Calculated properties

crystal, space group, functional, result, expt.
hexagonal 4H-SiC grown at T = 2200 °C (anion share 1) and doped to 10^20.2 cm⁻³ with aluminum and to 10^19 cm⁻³ with nitrogen, -, r²SCAN, log₁₀(p/cm⁻³) 19.72; log10 concentration at the solubility limit (at./cm³) 20.66; supersaturation Δμ -0.505 eV, -
NiCaAsH₂, "P6̄m2, No. 187", PBEsol, ω_log 25.8 meV; clean-limit London penetration depth 52 nm; ξ_clean 2683 nm; λ⟨ω²⟩ 1445 meV², -
Al₃BP₄, "P4̄3m, No. 215", PBE, E_f -0.45 eV atom⁻¹, -
Cs2SeBr6, P-3m1, HSE06, calculated bandgap 2.59 eV, -
Al₅CoSc, "P4/mmm, No. 123", PBE, density 3.49 g/cm³; decomposition energy ΔEd (compound minus competing phases) -8 meV per atom; energy of cohesion 4.24 eV atom⁻¹; DOS at EF 0.33 per eV per atom, -
La₂Cm₄O₉, "P31m, No. 157", r²SCAN, average volume per atom 15.5 Å^3/atom, -
ZrRbCl₅, "C2/m, No. 12", r²SCAN+rVV10, net magnetization 0.00 μB per atom, -
AlC2O3, C2/m, "r²SCAN, of the electrons alone", optical anisotropy Δn 0.386; optical refractive index 1.742, -
cubic Rb₂Te, -, PBE+D3(BJ), electron effective mass m* 0.29 m0, -
delafossite InCuO₂, -, PBEsol, average volume per atom 13.7 Å^3/atom, volume 13.60 Å³/atom (diffraction)
ZnMg₄CaP₄, "P3m1, No. 156", HSE06, calculated direct band gap 2.19 eV, -
Mg–VO pair (threefold O site) in polar-phase HfO₂ for Δμ(O) = −2 eV, -, "r²SCAN (Freysoldt)", thermal depth of the first trapped electron 1.43 eV; U (correlation energy) 0.480 eV; binding energy (BE) 1.64 eV, -
Co₆MgY₄Ge₆, "Im3̄m, No. 229", "PET-OMAD, quasi-harmonic to first order, on a structure that the potential relaxed and DFT didn't", "mean linear thermal expansivity at 300 K calculated with a machine-learned force field (MLFF) 10.8 ppm/K; mean αL (ML potential, 300–1000 K) 11.3 ppm/K; MLIP-predicted mode-averaged Gruneisen parameter at T = 300 K 1.55; αV KT (300 K, ML potential) 3.74 MPa/K; MLIP-predicted coefficient of thermal expansion αa at 300 K 10.8 ppm/K; linear thermal expansion coefficient along the b axis at 300 K from a machine-learned potential 10.8 ppm/K", -
BaMg3S4, Pm-3m, PBE, E_f -1.27 eV atom⁻¹, -
Zn₆CdO₇, "C2/m, No. 12", PBE, E_f -1.21 eV atom⁻¹, -
MoCr₃Co₂S₈, "R3̄m, No. 166", r²SCAN, largest site-resolved magnetic moment 2.74 μB; magnetic polarization J 0.28 T, -